1. YFe$_2$Ge$_2$ (I4/mmm, #139), double counting: fixed, kelvin: 600: PBEsol+DMFT at 600 K with a fixed double counting, paramagnetic paramagnet's gap by DMFT 0.0 eV, mass enhancement by DMFT 3.4, electronic heat capacity coefficient γ by DMFT, per formula unit 57.8 mJ/(mol K²), paramagnet's largest lasting local moment along one axis by DMFT 1.6 μB, largest instantaneous local moment along one axis by DMFT 2.24 μB; vs experiment: YFe2Ge2 (I4/mmm): Sommerfeld coefficient = 100 mJ/(mol K²) (roughly); YFe2Ge2 (ThCr2Si2 type, I4/mmm): band gap = 0 eV (a metal, no gap)
2. hexagonal La2O2S (P-3m1): PBEsol lowest optical phonon at the zone centre (negative if imaginary) 105.8 cm⁻¹, mean linear thermal expansion coefficient at 300 K 9.005 10⁻⁶/K, thermal expansion coefficient across the c axis at 300 K 8.495 10⁻⁶/K, thermal expansion coefficient along the c axis at 300 K 10.03 10⁻⁶/K, mean Grüneisen parameter at 300 K 1.528, heat capacity at constant pressure at 300 K 111.50 J/(mol K); vs experiment: linear thermal expansion coefficient = 3 10⁻⁶/K (hexagonal, single crystal, in the basal plane), linear thermal expansion coefficient = 6 10⁻⁶/K (hexagonal, single crystal, along c)
3. Mg$_2$Pt$_2$In (P4/mbm, #127): PET-OMAD, quasi-harmonic to first order, at constant pressure (on a structure that the potential relaxed and DFT didn't) heat capacity at constant pressure at 300 K by a learned potential 119.5 J/(mol K)
4. L10 CuPd: PBEsol mean linear thermal expansion coefficient at 300 K 12.24 10⁻⁶/K, mean Grüneisen parameter at 300 K 2.200, heat capacity at constant pressure at 300 K 49.36 J/(mol K), entropy at 298.15 K 69.60 J/(mol K)